crystal & symmetry & system & experiment & theory & remark & result \\
\hline
Li$_{2}$S$_{4}$SnSr & I$\bar{4}$2m, #121 & - & band gap = 3.1 eV (tetragonal) & r2SCAN+rVV10 & - & theoretical minimum direct energy gap 2.95 eV \\
MoSSe & P$\bar{3}$m1, #164 & 2D sheet, 1 layer thick & - & r2SCAN+D3(BJ) & - & cleavage energy 0.44 J m-2 \\
CrMn$_{2}$NaO$_{6}$ & C2/c, #15 & - & - & PBE+U & - & crystal density 3.63 g/cm3 \\
CuNaSe & P4/nmm, #129 & - & - & r2SCANh & - & formation energy from the elements -0.78 eV per atom \\
Rb$_{6}$Te$_{4}$Zn & P6$_{3}$mc, #186 & - & - & r2SCAN+rVV10 & - & formation energy from the elements -1.13 eV per atom \\
Mn$_{2}$NaO$_{4}$ & C2/m, #12 & - & - & r2SCAN+U & - & crystal density 4.34 g/cm3; DOS at the Fermi level 0.38 per eV per atom \\
ZnAl2O4 spinel & Fd-3m & - & volume = 9.44 Å³/atom (diffraction) & DFT-PBEsol & - & average volume per atom 9.5 Å^3/atom \\
Al$_{4}$Ba & I4/mmm, #139 & - & - & DFT-PBEsol & - & phonon-induced electrical resistivity parallel to the basal plane at 300 K 18.87 μΩ cm; phonon-limited resistivity along the c axis at 300 K 51.43 μΩ cm; electron-phonon interaction constant lambda 0.302; electron mean free path at 300 K 11.27 nm \\
Au$_{3}$CsS$_{2}$ & P$\bar{3}$m1, #164 & - & - & an independent-particle absorption spectrum (r2SCAN, shifted to HSE06's gap) & by direct transitions alone, 0.19 eV above the indirect gap & photon energy at which the absorption coefficient reaches 1 μm⁻¹ 3.06 eV \\
beta-silicon nitride & - & - & Si3N4 (amorphous): band gap = 5.0 eV (298 K) & AM05 & - & theoretical largest energy gap near the Fermi level 4.027 eV; theoretical HOMO-LUMO gap 4.027 eV \\
LiSCN (lithium thiocyanate) & Pmmn, #59 & - & - & r2SCAN+rVV10 & - & average volume per atom 14.8 Å^3/atom \\
CsLi$_{3}$N$_{12}$ & C2, #5 & - & - & DFT-r2SCAN & - & crystal density 2.17 g/cm3; energy relative to the most stable decomposition products 85 meV per atom; cohesive energy (E$_{coh}$) 4.05 eV per atom \\
CaZn & Cmcm & - & - & r2SCAN, for the best-conducting or the mean polarisation & - & lowest plasmon energy (best-conducting or mean polarization) 10.63 eV \\
BiAsO4 & I41/amd & - & - & DFT-HSE06 & - & theoretical minimum direct energy gap 4.92 eV \\
MgO$_{3}$V & P$\bar{1}$, #2 & - & - & r2SCAN+rVV10 & - & maximum local magnetic moment 0.72 μB; saturation magnetisation μ_0M_s 0.00 T; energy of the lowest non-ferromagnetic order relative to the ferromagnetic state -14 meV per magnetic atom \\
Be$_{2}$CaLaSi$_{2}$ & P$\bar{3}$m1, #164 & - & - & DFT-PBEsol & - & logarithmic average phonon frequency ω$_{log}$ 22.2 meV; clean-limit London penetration depth 81 nm; superconducting coherence length in the clean limit 1847 nm; λ⟨ω²⟩ 343 meV² \\